Calculated properties

P-type carriers in BaBe₂O₇Si₂ (No. 31) was studied in r2SCAN with spin–orbit coupling (remark: The holes are so heavy that they may hop rather than move in bands, which the calculation assumes), where its Seebeck coefficient at 600 K and a carrier concentration of 1e+18 cm⁻³ equals 835 uV/K, its Seebeck coefficient at 600 K and a carrier concentration of 1e+19 cm⁻³ equals 637 uV/K, its Seebeck coefficient at 600 K and a carrier concentration of 1e+20 cm⁻³ equals 438 uV/K and its Seebeck coefficient at 600 K and a carrier concentration of 1e+21 cm⁻³ equals 243 uV/K.
Within rVV10, C₂CuN₃ (No. 63) (ε_biax = -2% in the (001) plane) is found to have a cell volume per atom of 13.0 Å³/atom.
Within DFT-r2SCAN, SiTh₂ (No. 87) is found to have a cell volume per atom of 27.3 Å³/atom.
Within DFT-r2SCAN, CaHK₃O₈P₂ (No. 12) is found to have a bulk modulus divided by modulus of rigidity of 1.65, a longitudinal acoustic velocity of 6.13 km/s, a speed of sound (transverse waves) of 3.55 km/s, a mean sound speed of 3.94 km/s, a TD of 488 K and a κL,min of 1.3 W m⁻¹ K⁻¹.
Within DFT-r2SCAN, Cu₃F₁₂NaRb₄ (No. 139) is found to have a valence-band separation Ev1 − Ev2 within the VBM spin channel of 0.00 eV.
CIr₂ (No. 58) was studied in DFT-r2SCAN, where its cell volume per atom equals 12.1 Å³/atom.
Within DFT-HSE06, Bi₂FeO₆Ru (No. 123) (under 20 GPa) is found to have a largest on-site spin moment of 4.127 μB.
Rh₂SbSc (No. 139) was studied in DFT-r2SCAN, where its real part ε1 of the complex permittivity for 633 nm light equals 5.9 and its ε2 at 633 nm equals 20.
Within r2SCAN+U, Br₈Na₂PuSr (No. 10) is found to have a μ0M of 0.11 T.
Within DFT-PBEsol, hexagonal Fe₃Sn (-0.5% uniaxial strain parallel to [11̄00]) is found to have a min. optical phonon freq. at Γ (imag. as negative) of 109.2 cm-1.
Within DFT-r2SCAN, CuIn₃Sr₂ (No. 69) is found to have an electronic density of states at the Fermi level N(EF) of 0.51 per eV per atom.
Within r2SCAN shifted to the HSE06 gap, CaO₁₀P₂Zn₂ (No. 60) is found to have a photon energy at which the direct absorption coefficient reaches 1 μm⁻¹ of 3.45 eV, a theoretical optical absorption onset relative to Eg of 0.02 eV, a photon energy at which the direct absorption coefficient reaches 10 μm⁻¹ of 7.81 eV, a coefficient of direct absorption for 589 nm light of 0.00 per μm and a theoretical maximum power conversion efficiency of a 0.5 μm thick solar cell from direct absorption of 1.2 %.
AuCa₂Sb (No. 123) was studied in DFT-PBEsol, where its C13 equals 45.85 GPa, its C33 equals 68.32 GPa, its C44 equals 27.39 GPa, its orientationally averaged unscreened plasma frequency equals 4.009 eV, its ωp (basal plane) equals 2.627 eV and its free-carrier plasma energy in the c direction equals 5.867 eV.
Within DFT-r2SCAN, BaInZn (No. 194) is found to have an absorptive part of the interband relative permittivity at 3 eV of 12 and an absorptive part of the interband relative permittivity at 5 eV of 3.9.
Within DFT-r2SCAN, Al₃Zr on top of a-Al₂O₃ (remark: a learned potential made the glass; this method failed a lab check: effective work function on HfO₂) is found to have an effective metal work function of 3.727 eV.
Within r2SCAN+rVV10, C₇H₆ClNO₄S (No. 2) is found to have an electron density-of-states effective mass of 11 m0, a Nc at 300 K of 8.6e+20 cm⁻³, an energy difference between the first and second conduction bands of 0.10 eV, a hole effective mass mp* of 12 m0, a valence-band density-of-states effective mass of 7.6 m0 and a Nv at 300 K of 5.3e+20 cm⁻³.
a-Si₀.₅₆C₀.₁N₀.₂₇H₀.₀₇ (2.392 g/cc) was studied in r2SCAN with HSE06's shift (remark: a learned potential made the glass; this method failed a lab check: refractive index), where its RI at 633 nm equals 2.926.
Within r2SCAN+rVV10 with HSE06 band edges, Ag_In in AgIn₂SbTe₂ (No. 36) (in the growth environment that most promotes this defect) (remark: further charges may be stable) is found to have a formation energy E_f of the defect with charge -1 for a Fermi level at the top of the valence band of 0.92 eV and a formation energy E_f of the defect with charge -2 for a Fermi level at the top of the valence band of 1.21 eV.
Mo2PtNi (Pmmm) was studied in vdW-DF, where its E_form equals -0.13 eV/atom.
Within DFT-r2SCAN, BaMg₂O₃ (No. 71) is found to have a shear elastic modulus of 68 GPa and an E of 171 GPa.
arsenopyrite-type P₂Rh (No. 14) was studied in DFT-r2SCAN, where its compression modulus equals 181 GPa.
Mn2N (P42/mnm) was studied in DFT-r2SCAN, where its plasma frequency equals 2.24 eV, its rms Fermi velocity ⟨v_F²⟩^(1/2) equals 2.68 ×10⁵ m/s, its product of electrical resistivity ρ and carrier mean free path λ equals 31.1 ×10⁻¹⁶ Ω m², its ωp,min equals 1.86 eV, its largest principal value of ωp equals 2.40 eV and its ρ0λ along the best axis equals 28.1 ×10⁻¹⁶ Ω m².
Within DFT-r2SCAN, gamma-CuBr (F-43m) is found to have an average electron effective mass of 0.21 m0. As measured, it has an electron mass of 0.21 m_e (quoted handbook value).
BaP₂Pt₃Zn₂ (No. 164) was studied in DFT-r2SCAN, where its net magnetization equals 0.00 μ_B/atom.